When GaGe₄As (#156) is calculated with r2SCAN, the bulk modulus B_0 is 71 GPa.
We ran r2SCAN on Al₃AuBa (#107) and found that its mean net atomic charge of Ba from Bader analysis is 1.20 e, its mean net atomic charge of Au from Bader analysis is -2.48 e and its mean net atomic charge of Al from Bader analysis is 0.43 e.
In experiments on unstrained BP (F-43m), the thermal conductivity is 350 W/(m K) (300 K) and the thermal conductivity is 490 W/(m K). When wurtzite boron phosphide (#186) (-0.8% [0001] uniaxial strain) is calculated with r2SCAN, the lowest Γ-point phonon frequency excluding acoustic modes (imaginary reported as negative) is 222.7 cm-1, the Tr(κ_L)/3 at 300 K is 435.4 W/(m K), the in-plane (⊥ c) lattice thermal conductivity at 300 K is 457.5 W/(m K), the lattice contribution to the c-axis thermal conductivity at 300 K is 391.2 W/(m K) and the isotopically pure lattice thermal conductivity κ_pure at 300 K, averaged over x, y and z is 473.1 W/(m K).
We ran LDA on the (110) facet of Cu₂AgPt (#123) (7.9 Å thick film) (remark: doubtful: it includes the strain energy of another functional's geometry) and found that its surface formation energy is 1.9 J/m^2.
When Ga on Zn's site next to Ga on Zn's site in wurtzite ZnO (P63mc) is calculated with HSE06, the complex binding energy for E_F at the VBM (positive if bound) is -0.56 eV, the complex binding energy for E_F at midgap (positive if bound) is -0.56 eV, the complex binding energy for E_F at the CBM (positive if bound) is -0.56 eV and the complex binding energy for neutral pair from neutral constituents (positive if bound) is -0.56 eV.
When TaGaZn₂N₄ (#31) is calculated with r2SCAN, the high-frequency dielectric constant ε_∞ is 5.99, the ionic dielectric constant is 5.33, the optical index n is 2.45, the double refraction is 0.091, the normal-incidence reflectivity from ε_∞ is 0.176 and the electronic polarizability is 14.6 Å³ per formula unit.
When the O self-interstitial (Oᵢ) in ZnTiB₂O₆ (#14) (in the growth limit that most favours this defect) is calculated with r2SCAN with HSE06 band edges, the formation energy (E_F = E_g/2) is 3.44 eV.
When Rb3NaAuICl2 (Pm) is calculated with r2SCAN, the lowest Γ-point phonon frequency excluding acoustic modes (imaginary reported as negative) is 28.62 cm-1, the mean electronic dielectric constant ε_∞ is 2.818 and the long-wavelength refractive index n_∞ averaged over polarisation directions is 1.679.
We ran r2SCAN + SOC on electrons in AlSb (P42/mnm) (remark: The undoped crystal's own electrons and holes change the coefficient by 10 μV/K or more up to 10¹⁸ per cm³ at 900 K, and the second set's often at heavier doping and lower temperature too. Those values hang on the gap, and on giving electrons and holes the same relaxation time. r2SCAN usually makes a gap too narrow. HSE06 gives these bands a gap of 1.12 eV) and found that its Seebeck coefficient at 600 K and a carrier concentration of 1e+18 cm⁻³ is -485 uV/K, its Seebeck coefficient at 600 K and a carrier concentration of 1e+19 cm⁻³ is -293 uV/K, its Seebeck coefficient at 600 K and a carrier concentration of 1e+20 cm⁻³ is -143 uV/K and its Seebeck coefficient at 600 K and a carrier concentration of 1e+21 cm⁻³ is -81 uV/K.
We ran r2SCAN+U on PdMnSr₂O₆ (#166) and found that its net spin moment is 0.0 Bohr magnetons per atom.
We ran r2SCAN on AlMnPd₂ (#123) and found that its interband part of Im ε(ω) at a photon energy of 3 eV is 13 and its interband part of Im ε(ω) at a photon energy of 5 eV is 6.9.
When Al₄CdAs₄S (#160) is calculated with r2SCAN, the high-frequency dielectric constant ε_∞ is 7.69, the ionic dielectric constant is 2.46, the optical index n is 2.77, the double refraction is 0.016, the normal-incidence reflectivity from ε_∞ is 0.221 and the electronic polarizability is 38.3 Å³ per formula unit.